Simulation summary

* Li4MoO5 in I4: r2SCAN+rVV10 density 3.88 g/cm3, formation energy with respect to competing phases 21 meV/atom, E$_{coh}$ per atom 4.97 eV atom⁻¹
* Co7PN in F-43m: DFT-PBE density 8.19 g/cm3, formation energy with respect to competing phases 193 meV/atom, E$_{coh}$ per atom 4.88 eV atom⁻¹, DOS at the Fermi level 1.12 per eV per atom
* Rb3As7 in P21: r2SCAN+rVV10 density 3.91 g/cm3, formation energy with respect to competing phases 32 meV/atom, E$_{coh}$ per atom 2.82 eV atom⁻¹
* Ba4FeO5 in Cmcm: r2SCAN+U density 5.77 g/cm3
* PdGa in P213: DFT-r2SCAN density 9.91 g/cm3, formation energy with respect to competing phases -77 meV/atom, E$_{coh}$ per atom 4.12 eV atom⁻¹, DOS at the Fermi level 0.26 per eV per atom
* trigonal Cu$_{2}$HfCl$_{6}$ in P$\bar{3}$: rev-vdW-DF2 density 4.18 g/cm3, formation energy with respect to competing phases 20 meV/atom
* Li2TlBi2 in I4mm: r2SCAN+rVV10 density 8.43 g/cm3, formation energy with respect to competing phases 76 meV/atom, E$_{coh}$ per atom 2.40 eV atom⁻¹, DOS at the Fermi level 0.36 per eV per atom
* monoclinic Ni$_{7}$Rh$_{4}$H$_{4}$ in C2/m: DFT-r2SCAN density 9.77 g/cm3, formation energy with respect to competing phases 52 meV/atom, E$_{coh}$ per atom 4.20 eV atom⁻¹, DOS at the Fermi level 0.78 per eV per atom
* monoclinic CuZr$_{3}$PS$_{4}$ in P2/m: DFT-r2SCAN density 4.60 g/cm3, formation energy with respect to competing phases 58 meV/atom, E$_{coh}$ per atom 5.51 eV atom⁻¹, DOS at the Fermi level 0.44 per eV per atom
* cubic ArTl$_{2}$F$_{6}$ in Fm$\bar{3}$m: DFT-r2SCAN density 5.74 g/cm3, formation energy with respect to competing phases 80 meV/atom, E$_{coh}$ per atom 2.76 eV atom⁻¹
* tetragonal GdOsSi$_{3}$ in I4mm: DFT-r2SCAN density 8.26 g/cm3, formation energy with respect to competing phases 20 meV/atom, E$_{coh}$ per atom 5.85 eV atom⁻¹, DOS at the Fermi level 0.31 per eV per atom
* monoclinic bismuth tetroxide in C2/c: r2SCAN+D4 density 9.47 g/cm3, formation energy with respect to competing phases -10 meV/atom
* cubic LaAg in Pm$\bar{3}$m: DFT-PBEsol density 7.748 g/cm3, average nearest-neighbor distance ⟨d$_{NN}$⟩ 3.251 Å, lattice parameter along the a axis 3.754 Å, average La-site bond length (8 nearest neighbors) 3.251 Å; vs expt.: a = 3.792 Å (1.8 K, neutron diffraction)
* monoclinic Tl$_{2}$ZrSnS$_{4}$ in C2/c: DFT-r2SCAN density 6.12 g/cm3, formation energy with respect to competing phases 8 meV/atom, E$_{coh}$ per atom 4.12 eV atom⁻¹
* monoclinic PdTa$_{2}$S$_{6}$ in C2/m: DFT-r2SCAN density 5.93 g/cm3, formation energy with respect to competing phases -30 meV/atom, E$_{coh}$ per atom 5.14 eV atom⁻¹, DOS at the Fermi level 0.05 per eV per atom
* CsCl-type VFe: DFT-r2SCAN density 7.01 g/cm3, formation energy with respect to competing phases 55 meV/atom, E$_{coh}$ per atom 4.72 eV atom⁻¹, DOS at the Fermi level 0.82 per eV per atom
* ZrTiSe4S2 in Pm: vdW-DF-cx density 5.13 g/cm3, formation energy with respect to competing phases 26 meV/atom
* trigonal CsTl$_{3}$Te$_{2}$ in P3m1: r2SCAN+rVV10 density 7.04 g/cm3, E$_{coh}$ per atom 2.67 eV atom⁻¹
* monoclinic HgVO$_{3}$ in C2/m: DFT-r2SCAN density 6.42 g/cm3, formation energy with respect to competing phases 12 meV/atom, E$_{coh}$ per atom 4.60 eV atom⁻¹
* tetragonal LaAgTiO$_{4}$ in P4/nmm: DFT-r2SCAN density 6.37 g/cm3, formation energy with respect to competing phases 83 meV/atom, E$_{coh}$ per atom 6.07 eV atom⁻¹
* monoclinic Cr$_{2}$GeAs in P2$_{1}$: DFT-PBE density 7.60 g/cm3, formation energy with respect to competing phases 102 meV/atom, E$_{coh}$ per atom 3.77 eV atom⁻¹, DOS at the Fermi level 0.77 per eV per atom
* trigonal TaNbSi in P3m1: DFT-PBEsol density 9.722 g/cm3, average nearest-neighbor distance ⟨d$_{NN}$⟩ 2.538 Å, lattice parameter along the a axis 3.316 Å, lattice parameter c 5.414 Å, average Si-site bond length (6 nearest neighbors) 2.540 Å
* orthorhombic Zr$_{3}$CP in Cmcm: DFT-r2SCAN density 6.31 g/cm3, formation energy with respect to competing phases -37 meV/atom, E$_{coh}$ per atom 6.79 eV atom⁻¹, DOS at the Fermi level 0.39 per eV per atom
* VWC2 in R3m: DFT-r2SCAN density 11.09 g/cm3, formation energy with respect to competing phases 50 meV/atom, E$_{coh}$ per atom 7.31 eV atom⁻¹, DOS at the Fermi level 0.32 per eV per atom
* PbO in I4/mmm: rev-vdW-DF2 density 6.78 g/cm3, formation energy with respect to competing phases 47 meV/atom; vs expt.: PbO (phase not stated): density = 9.53 g/cm³ (specific gravity; yellow lead oxide, sold as litharge)
* cubic ZrNbF$_{6}$ in Fm$\bar{3}$m: DFT-r2SCAN density 3.32 g/cm3, formation energy with respect to competing phases 211 meV/atom, E$_{coh}$ per atom 5.55 eV atom⁻¹
* tetragonal KCrSe in P4/nmm: DFT-r2SCAN density 3.80 g/cm3, formation energy with respect to competing phases 182 meV/atom, E$_{coh}$ per atom 3.04 eV atom⁻¹
* zinc-blende BeSe in F-43m, +1.2% uniaxial strain along [110]: DFT-PBEsol density 4.302 g/cm3, average nearest-neighbor distance ⟨d$_{NN}$⟩ 2.221 Å, minimum distance from Se to its nearest neighbors 2.221 Å, largest Se–ligand distance in the first coordination shell 2.231 Å, average lateral strain -0.258 %; vs expt.: unstrained BeSe (sphalerite, F-43m): density = 4.315 g/cm³
* monoclinic SrCaCoN$_{2}$ in C2/m: DFT-r2SCAN density 4.17 g/cm3, formation energy with respect to competing phases 42 meV/atom, E$_{coh}$ per atom 4.35 eV atom⁻¹
* triclinic Hf$_{2}$Te$_{4}$O$_{11}$Cl$_{2}$ in P$\bar{1}$: r2SCAN+rVV10 density 5.85 g/cm3, formation energy with respect to competing phases -20 meV/atom, E$_{coh}$ per atom 5.00 eV atom⁻¹
* Ac3Mg2NbO9 in P-3c1: DFT-r2SCAN density 8.11 g/cm3, formation energy with respect to competing phases -23 meV/atom, E$_{coh}$ per atom 6.47 eV atom⁻¹
* tetragonal Y$_{3}$Pt$_{3}$BiSb$_{2}$ in I$\bar{4}$m2: DFT-PBE density 9.77 g/cm3, formation energy with respect to competing phases 1 meV/atom, E$_{coh}$ per atom 5.28 eV atom⁻¹, DOS at the Fermi level 0.005 per eV per atom